Calculated properties

1. NaAu4InGa3 [C2]: r²SCAN calculated density 9.53 g/cc, atomization energy per atom 3.12 eV/atom, density of states at the Fermi level 0.185 per eV per atom
2. ThOsAl2Si [I4mm]: r²SCAN E_form -0.62 eV/atom
3. thallium bismuth disulfide [R-3m]: PBEsol lattice parameter along the a axis 4.084 angstrom, c-axis length 21.70 angstrom, calculated density 7.590 g/cc, nearest-neighbor distance averaged over all atoms 2.904 angstrom [expt.: a = 4.104, c = 21.872 Å (295 K, diffraction)]
4. tetragonal LiYO2: PBE calculated density 4.08 g/cc, formation energy ΔE_cp relative to the most competing phases 27 meV atom⁻¹, atomization energy per atom 5.92 eV/atom [expt.: LiYO2 (phase not stated): density 4.12 g/cm³]